Computed values

Crystal & Space group & System & lab value & Method & V/N [Å³/atom] \\
\hline
Na₂In₂SiS₆ & Cc, #9 & - & volume 24.43 Å³/atom (293 K, diffraction) & HSEsol & 24.7 \\
Li4RhH5 & I4/mmm & - & Li4RhH5 (Cmcm): volume 7.78 Å³/atom (diffraction) & r2SCAN meta-GGA & 8.2 \\
C9H7FO & P-1 & - & - & r2SCAN+rVV10 & 9.3 \\
ZrPd5Zn & P4/mmm & - & - & SG4 & 15.8 \\
Ti₂NbWC₄ & Cmmm, #65 & - & - & r2SCAN meta-GGA & 10.4 \\
K₂VI₄Br₂ & C2/m, #12 & - & - & r2SCAN+U+rVV10 & 34.8 \\
Au2AlBO4 & I-4 & - & - & SevenNet-l3i5 (machine-learned potential) & 11.4 \\
M-YTaO4 & C2/c & - & YTaO4 (P2/c): volume 12.25 Å³/atom (diffraction) & r2SCAN meta-GGA & 12.3 \\
ordered Ta₀.₅Nb₀.₅Ir₃ & P6̄m2, #187 & - & - & r2SCAN meta-GGA & 14.9 \\
Pd₈CuTe₂ & Immm, #71 & - & - & r2SCAN meta-GGA & 16.5 \\
CePdP & P63/mmc & - & - & DFT (PBEsol) & 19.3 \\
VSnPtTe6 & Cm & - & - & r2SCAN meta-GGA & 28.8 \\
Ti₂NiRuSb₂ & I4̄2d, #122 & - & - & r2SCAN meta-GGA & 18.1 \\
ScTi₃Co₄Ni₄ & Cm, #8 & - & - & SevenNet-l3i5 (machine-learned potential) & 12.6 \\
VCo₄Ga₃ & Cmcm, #63 & at 2.5 GPa & - & r2SCAN meta-GGA & 11.5 \\
Zr₃Ta₃Si₄ & Amm2, #38 & - & - & r2SCAN meta-GGA & 17.1 \\
Cs₂KMoF₆ & Fm3̄m, #225 & - & - & DFT (PBEsol) & 19.2 \\
monoclinic TaNi₃ & - & - & TaNi3 (Pmmn): volume 12.34 Å³/atom (diffraction) & r2SCAN meta-GGA & 12.0 \\
titanium monosilicide & Cmcm, #63 & - & - & DFT-LDA & 14.1 \\
RuPd₂NiGe₂ & P4̄m2, #115 & uniaxial strain ε = +1% along [001] & - & PET-OMat-S (machine-learned potential) & 14.7 \\
ordered TiIn₀.₅Ga₀.₅ & P4/mmm, #123 & - & - & r2SCAN meta-GGA & 17.2 \\
Ce₂TaWN₆ & P2₁/c, #14 & - & - & r2SCAN meta-GGA & 12.4 \\
KPb2MoF8 & P2/m & - & - & r2SCAN+U & 16.3 \\
C₅H₃Br₂N & Pnma, #62 & - & volume 14.37 Å³/atom (90 K, diffraction) & r2SCAN+rVV10 & 13.9 \\
NiAs-type titanium monoantimonide & - & NM calculation & TiSb (P63/mmc): volume 22.91 Å³/atom (diffraction) & r2SCAN meta-GGA & 22.0 \\
Zr₃Pd₄As₄ & I4̄2m, #121 & - & - & rev-vdW-DF2 & 20.6 \\
Cs₃AlBi₂ & Ibam, #72 & - & - & r2SCAN+rVV10 & 46.0 \\
SrNbP & P4/nmm, #129 & - & - & r2SCAN+rVV10 & 26.0 \\
Li2ZnGeTe4 & I-4 & - & - & HSE06+D3 & 27.8 \\
Hf4InN & P2/m & - & - & r2SCAN meta-GGA & 18.7 \\
cubic cadmium peroxide & Pa3̄, #205 & ε_biax = -2.4% in the (110) plane & - & r2SCANh+SOC & 12.1 \\
Zr8VSn2 & Immm & - & - & r2SCAN meta-GGA & 22.1 \\